We ran DFT-r2SCAN on Y2Ge2O7 (space group P2_1/m, #11) and found that its cell volume per atom is 13.7 Å3/atom. Experimentally, Y2Ge2O7 (P43212) has a volume of 13.01 Å³/atom (295 K, diffraction).